formula, space group, system, method, remark, result, expt.
scheelite scandium vanadate (ScVO4), -, -, r²SCAN, -, mean coefficient of linear thermal expansion at room temperature 6.609 ×10⁻⁶ K⁻¹; Grüneisen coefficient at a temperature of 300 K 1.191; isobaric heat capacity at room temperature 109.50 J/(mol K); entropy at 298.15 K 99.12 J/(mol K), "ScVO4 (zircon, I41/amd): linear thermal expansion coefficient = 3.9 10⁻⁶/K (along a, 293 to 1473 K, high-temperature XRD)"
strontium nitrate (Sr(NO3)2), Pa-3, -, r²SCAN, -, heat capacity at constant volume (50 K) 41.4 J/(mol K); heat capacity at constant volume (100 K) 87.3 J/(mol K); heat capacity at constant volume (200 K) 119.7 J/(mol K); heat capacity at constant volume (298 K) 141.3 J/(mol K); heat capacity at constant volume (600 K) 184.5 J/(mol K); heat capacity at constant volume (1000 K) 207.0 J/(mol K), heat capacity = 149.9 J/(mol K) (298 K)
BiMoO4, Cmcm, -, r²SCAN, -, distance to the convex hull 8 meV atom⁻¹; cohesive energy per atom 5.04 eV per atom; electronic DOS g(E_F) 0.19 per eV per atom; band value of the electronic specific heat coefficient 2.76 mJ/(mol K²); crystal density 7.54 g/cm³; formation energy per atom including spin-orbit coupling -1.751 eV per atom, -
beta-Nb2N, P-31m, -, r²SCAN, -, distance to the convex hull 0.0 meV atom⁻¹; cohesive energy per atom 6.94 eV per atom; electronic DOS g(E_F) 0.37 per eV per atom; band value of the electronic specific heat coefficient 2.64 mJ/(mol K²); crystal density 8.21 g/cm³, "Nb2N (phase not stated): density = 8.33 g/cm³ (300 K, 32.4 at.% N)"
cubic perovskite BaNbO3, -, -, LDA, -, minimum optical phonon frequency ω_min at the Γ point (imaginary modes negative) 129.1 cm⁻¹; mean coefficient of linear thermal expansion at room temperature 5.867 ×10⁻⁶ K⁻¹; Grüneisen coefficient at a temperature of 300 K 1.409; isobaric heat capacity at room temperature 102.05 J/(mol K); entropy at 298.15 K 110.60 J/(mol K), -
Ba2Sn2Bi2As, C2/m, -, r2SCAN+rVV10, -, distance to the convex hull 93 meV atom⁻¹; cohesive energy per atom 3.45 eV per atom; electronic DOS g(E_F) 0.46 per eV per atom; band value of the electronic specific heat coefficient 7.63 mJ/(mol K²); crystal density 6.94 g/cm³; formation energy per atom including spin-orbit coupling -0.672 eV per atom, -
MgHf2Co3, P4/mmm, -, r²SCAN, -, distance to the convex hull 52 meV atom⁻¹; cohesive energy per atom 5.00 eV per atom; electronic DOS g(E_F) 0.50 per eV per atom; band value of the electronic specific heat coefficient 7.02 mJ/(mol K²); crystal density 10.03 g/cm³; formation energy per atom including spin-orbit coupling -0.242 eV per atom, -
hexagonal lithium iodide (LiI), -, -, r2SCAN+rVV10, -, vibrational contribution to the entropy at 50 K 19.6 J/(mol K); vibrational contribution to the entropy at 100 K 37.2 J/(mol K); vibrational contribution to the entropy at 200 K 62.8 J/(mol K); vibrational contribution to the entropy at 298 K 80.6 J/(mol K); vibrational contribution to the entropy at 600 K 114.0 J/(mol K); vibrational contribution to the entropy at 1000 K 139.2 J/(mol K), "LiI (cubic, Fm-3m): standard entropy = 86.7 J/(mol K) (298 K)"
non-crystalline Co62Fe19Si5B14, -, -, r²SCAN, a learned potential made the glass, phonon entropy at room temperature 3.16 k_B per atom; ZPVE 45.4 meV atom⁻¹, -
41.8Al2O3·36.9SiO2·21.3ZrO2 glass, -, -, r2SCAN+rVV10, a learned potential made the glass, phonon entropy at room temperature 1.70 k_B per atom; ZPVE 91.4 meV atom⁻¹, -
MgGa7, Fm-3m, -, r²SCAN, -, distance to the convex hull 111 meV atom⁻¹; cohesive energy per atom 2.65 eV per atom; electronic DOS g(E_F) 0.37 per eV per atom; band value of the electronic specific heat coefficient 6.88 mJ/(mol K²); crystal density 5.95 g/cm³, -
LaIrCuGe2, I-4m2, -, r²SCAN, -, distance to the convex hull 97 meV atom⁻¹; cohesive energy per atom 5.18 eV per atom; electronic DOS g(E_F) 0.61 per eV per atom; band value of the electronic specific heat coefficient 7.20 mJ/(mol K²); crystal density 9.65 g/cm³; formation energy per atom including spin-orbit coupling -0.640 eV per atom, -
MgPd8Al2, Immm, -, r²SCAN, -, distance to the convex hull 38 meV atom⁻¹; cohesive energy per atom 4.39 eV per atom; electronic DOS g(E_F) 0.30 per eV per atom; band value of the electronic specific heat coefficient 7.8 mJ/(mol K²); crystal density 9.31 g/cm³, -
La3Pt4, R-3, -, r2SCAN with the coupling to phonons, -, linear specific heat coefficient at the r2SCAN level 12.33 mJ/(mol K²), "Sommerfeld coefficient = 15.47 mJ/(mol K²) (with under 20% LaPt₂ impurity, up to 2 K, by relaxation calorimetry, on a polycrystal)"
Cu2AsS3, Cmc2_1, -, r²SCAN, -, distance to the convex hull 72 meV atom⁻¹; cohesive energy per atom 3.49 eV per atom; electronic DOS g(E_F) 0.56 per eV per atom; band value of the electronic specific heat coefficient 7.92 mJ/(mol K²); crystal density 4.19 g/cm³, -
titanium monoselenide (TiSe), Pnma, -, PBEsol+DMFT, -, Sommerfeld constant 3.206 mJ/(mol K²), -
Sr6FeRu2O12, C2/m, -, r2SCAN+U, -, distance to the convex hull 0.0 meV atom⁻¹; electronic DOS g(E_F) 0.25 per eV per atom; band value of the electronic specific heat coefficient 12.2 mJ/(mol K²); crystal density 5.60 g/cm³, -
La5CuZn4, P4/mmm, -, r²SCAN, -, distance to the convex hull 11 meV atom⁻¹; cohesive energy per atom 3.23 eV per atom; electronic DOS g(E_F) 0.94 per eV per atom; band value of the electronic specific heat coefficient 22.1 mJ/(mol K²); crystal density 6.51 g/cm³, -
La2NiP2, I4/mmm, +3% equibiaxial strain in (100), PBEsol+DMFT, -, Sommerfeld constant 4.250 mJ/(mol K²), -
CrAu4Zn3, R-3m, -, r²SCAN, -, distance to the convex hull 27 meV atom⁻¹; cohesive energy per atom 2.88 eV per atom; electronic DOS g(E_F) 0.28 per eV per atom; band value of the electronic specific heat coefficient 5.20 mJ/(mol K²); crystal density 13.53 g/cm³; formation energy per atom including spin-orbit coupling -0.193 eV per atom, -
CoPt4Ni3, I4/mmm, at 3 GPa, PBEsol+DMFT, -, Sommerfeld constant 68.112 mJ/(mol K²), -
InGaAsP, R3m, -, r2SCAN+rVV10, -, vibrational contribution to the entropy at 50 K 18.4 J/(mol K); vibrational contribution to the entropy at 100 K 46.8 J/(mol K); vibrational contribution to the entropy at 200 K 96.0 J/(mol K); vibrational contribution to the entropy at 298 K 131.2 J/(mol K); vibrational contribution to the entropy at 600 K 197.6 J/(mol K); vibrational contribution to the entropy at 1000 K 248.0 J/(mol K), -
Cs3Cd4F12, Im-3m, -, r²SCAN, -, distance to the convex hull 27 meV atom⁻¹; cohesive energy per atom 3.41 eV per atom; electronic DOS g(E_F) 0.33 per eV per atom; band value of the electronic specific heat coefficient 14.6 mJ/(mol K²); crystal density 5.18 g/cm³, -
ScTiN2, P4/mmm, "double counting: fixed, bands: r2scan, kelvin: 600", r2SCAN+DMFT at 600 K with a fixed double counting, -, magnetic-ion contribution to the states at the poorer edge of the DMFT gap (0 if there is no gap or a wide band sets it) 0.00 %; electronic heat capacity coefficient by DMFT 3.2 mJ/(mol K²), -
V3C2, Immm, -, PBEsol+DMFT at 600 K with a fixed double counting, -, magnetic-ion contribution to the states at the poorer edge of the DMFT gap (0 if there is no gap or a wide band sets it) 0.00 %; electronic heat capacity coefficient by DMFT 8.10 mJ/(mol K²), -
MnCu4S5, I-4, "(100) surface, 8.1 Å thick film", PBEsol+DMFT, -, Sommerfeld constant 18.51 mJ/(mol K²), -
ZrNbTa2Ge2, P4mm, -, PBEsol+DMFT, -, Sommerfeld constant 6.882 mJ/(mol K²), -
molybdenum diphosphide (MoP2), Cmc2_1, -, PBEsol+DMFT, -, Sommerfeld constant 1.422 mJ/(mol K²), -
RuNi2Al3, P4/mmm, -, r²SCAN, -, entropy at 298.15 K 145.92 J/(mol K), -
Cu2GaS3, Cc, -, r²SCAN, -, distance to the convex hull 0.0 meV atom⁻¹; cohesive energy per atom 3.83 eV per atom; electronic DOS g(E_F) 0.50 per eV per atom; band value of the electronic specific heat coefficient 7.02 mJ/(mol K²); crystal density 4.46 g/cm³, -
Ta2CrSi6, C222, -, r²SCAN, -, distance to the convex hull 66 meV atom⁻¹; cohesive energy per atom 5.60 eV per atom; electronic DOS g(E_F) 0.15 per eV per atom; band value of the electronic specific heat coefficient 3.24 mJ/(mol K²); crystal density 7.84 g/cm³; formation energy per atom including spin-orbit coupling -0.327 eV per atom, -
SrLa2, P-3m1, -, r²SCAN, -, distance to the convex hull 68 meV atom⁻¹; cohesive energy per atom 3.15 eV per atom; electronic DOS g(E_F) 0.87 per eV per atom; band value of the electronic specific heat coefficient 6.18 mJ/(mol K²); crystal density 4.56 g/cm³, -